First-principles data

Q: What does PBE give for tetragonal H2Zr (at 8 GPa)?
A: The volume is 9 Å³/atom.
Measurements on H2Zr (I4/mmm) at ambient pressure find a volume of 9.13 Å³/atom (diffraction).

Q: What does revPBE give for C2NbW [Pmm2]?
A: The density of states within about 0.2 eV of the Fermi level is 0.609 states/eV per atom and the mean Fermi velocity is 3.644 10⁵ m/s.

Q: What does r2SCAN+rVV10 give for F12Li3Ru2 [Cmm2]?
A: The density is 3.91 g/cm³, the cohesive energy is 4.16 eV/atom and the states at Fermi level is 0.541 per eV per atom.

Q: What does r2SCAN give for CaBi3O4Te2 [C2] (no spin)?
A: The density is 7.84 g/cm³, the cohesive energy is 3.84 eV/atom and the states at Fermi level is 0.153 per eV per atom.

Task: estimate the r2SCAN+U result for doubly ordered perovskite NaNiO6WY.
Answer: density 6.60 g/cm³ and energy above competing phases 8 meV/atom

Task: estimate the r2SCAN result for AlN3SiSr [Cc].
Answer: calculated band gap 3.9 eV

Task: estimate the PBE result for Li2O [Fm-3m] (-3% biaxial strain in the (001) plane).
Answer: calculated smallest direct gap 5.851 eV

Task: estimate the PBE+D3(BJ) result for an ultrathin sheet of CuI [P3m1] (2 layers).
Answer: cleavage energy 0.3 J/m2

Task: estimate the PBEsol result for chalcopyrite CuGaSe2.
Answer: volume 21 Å³/atom
In experiments on it, the volume is 21.76 Å³/atom (293 K, diffraction).

Task: estimate the r2SCAN result for Mo3Ge4Si2 [Pmmn].
Answer: volume 15 Å³/atom

Task: estimate the r2SCAN+U result for F5KMnPd [Amm2].
Answer: magnetic moment 0.0 μB/atom

Q: What does r2SCAN+rVV10 give for GaLiP2Zn [P-4m2]?
A: The magnetic moment is 0.0 μB/atom.